Computed values

Q: What does DFT-PBEsol give for tetragonal germanium disulphide (I-42d) (remark: without LO-TO splitting)?
A: The highest zone-center phonon frequency is 396 cm-1.

Task: estimate the PET-MAD-S 1.6 (machine-learned potential) result for Al1 In2 N2 Sb1 (I-4m2) (remark: without LO-TO splitting).
Answer: highest zone-center phonon frequency 654 cm-1

Task: estimate the DFT-PBEsol result for zinc-blende CdTe (F-43m) (-3% uniaxial strain along [111]) (remark: without LO-TO splitting).
Answer: highest zone-center phonon frequency 145 cm-1
When unstrained CdTe (F-43m) is measured, the highest zone-centre phonon is 141 cm⁻¹ (Raman scattering).

Q: What does r²SCAN+rVV10 give for petedunnite (CaZnSi2O6) (C2/c) (remark: without LO-TO splitting)?
A: The highest zone-center phonon frequency is 1055 cm-1.

Task: estimate the r²SCAN+rVV10 result for Ba4 Cl3 H4 I1 (P4mm) (remark: without LO-TO splitting).
Answer: highest zone-center phonon frequency 992 cm-1

Task: estimate the PET-OMAD-S (machine-learned potential) result for TiTaVC2 (R3m) (remark: without LO-TO splitting).
Answer: highest zone-center phonon frequency 670 cm-1

Task: estimate the DFT-PBEsol result for Cd1 S2 Zn1 (P-4m2) (remark: without LO-TO splitting).
Answer: highest zone-center phonon frequency 307 cm-1

Q: What does DFT (r2SCAN) give for potassium orthotungstate (C2/m) (remark: without LO-TO splitting)?
A: The highest zone-center phonon frequency is 942 cm-1.
In the lab, it shows a highest zone-centre phonon of 927 cm⁻¹ (powder, Raman spectroscopy).

Q: What does DFT (r2SCAN) give for Ca1 Cs2 Hf1 O4 (P21/m) (remark: without LO-TO splitting)?
A: The highest zone-center phonon frequency is 757 cm-1.

Task: estimate the DFT-PBEsol result for potassium lanthanum sulfide (R-3m) (at a pressure of 3 GPa) (remark: without LO-TO splitting).
Answer: highest zone-center phonon frequency 252 cm-1

Task: estimate the DFT-PBEsol result for Cd1 Mg1 S2 (P-4m2) (+1% biaxial strain parallel to (001)) (remark: without LO-TO splitting).
Answer: highest zone-center phonon frequency 340 cm-1

Task: estimate the DFT-PBEsol result for zinc blende boron monophosphide (F-43m) (at a pressure of 2 GPa) (remark: without LO-TO splitting).
Answer: highest zone-center phonon frequency 819 cm-1
Measurements on BP (zinc blende, F-43m) at ambient pressure find a highest zone-centre phonon of 794 cm⁻¹ (300 K, Raman scattering).

Task: estimate the SevenNet-l3i5 (machine-learned potential) result for Al1 N2 Sc1 (P3m1) (+2.4% biaxial strain parallel to (0001)) (remark: without LO-TO splitting).
Answer: highest zone-center phonon frequency 668 cm-1

Q: What does DFT-PBEsol give for half-Heusler TiNiSn (F-43m) (remark: without LO-TO splitting)?
A: The highest zone-center phonon frequency is 254 cm-1.
When it is measured, the highest zone-centre phonon is 255 cm⁻¹ (Raman spectroscopy).

Q: What does DFT-PBEsol give for β-elemental tin ((001) in-plane biaxial strain of -2.4%, no out-of-plane cell relaxation) (remark: without LO-TO splitting)?
A: The highest zone-center phonon frequency is 152 cm-1.
Measurements on unstrained Sn (β-Sn, I41/amd) find a highest zone-centre phonon of 132.5 cm⁻¹ (Γ5 mode, neutron scattering).

Q: What does DFT (LDA) give for B2 N1 P1 (Amm2) (remark: without LO-TO splitting)?
A: The highest zone-center phonon frequency is 1395 cm-1.